Simulation summary

Ca1 Mg1 O12 Pb2 Te2 (space group I4$_1$md, No. 109) by r2SCAN+rVV10 => calculated electronic band gap 0.8 eV
Al2 K1 Nb1 O6 (space group C2/c, No. 15) by HSE06 hybrid DFT => calculated electronic band gap 5.8 eV
La2TiPt4Si3 (space group P-4m2) by r2SCAN meta-GGA => calculated electronic band gap 0.0 eV
sulvanite Cu$_3$VS$_4$ by B3LYP => calculated electronic band gap 2.4 eV [experiment: band gap = 1.3 eV (infrared absorption edge)]
Cu1 Nb1 Pd4 (space group C2/m, No. 12) by r2SCAN meta-GGA => calculated electronic band gap 0.0 eV
B2 CoAl (space group Pm$\bar{3}$m, No. 221), +2% (111) biaxial strain by r2SCAN meta-GGA => calculated electronic band gap 0.0 eV [experiment: unstrained CoAl (Pm-3m): band gap = 0 eV (metallic, no gap)]
O19 Ta6 Th2 (space group P6$_3$/mcm, No. 193) by r2SCAN meta-GGA => calculated electronic band gap 3.8 eV
B5 Ga18 Gd1 N24 (space group P1, No. 1) by HSE06 hybrid DFT => calculated electronic band gap 3.4 eV
Cr1 S4 Ti1 (space group C2/m, No. 12) by HSE06 hybrid DFT => calculated electronic band gap 0.0 eV
Na8As2S (space group C2/m) by HSE06 hybrid DFT => calculated electronic band gap 0.8 eV
O9 Sr3 Ta2 Zn1 (space group P$\bar{3}$m1, No. 164) by GW (G0W0 from r2SCAN) => calculated electronic band gap 5.6 eV
FePdS2 (space group P-6m2), -2% uniaxial strain along [0001] by DFT (PBEsol) => calculated electronic band gap 0.0 eV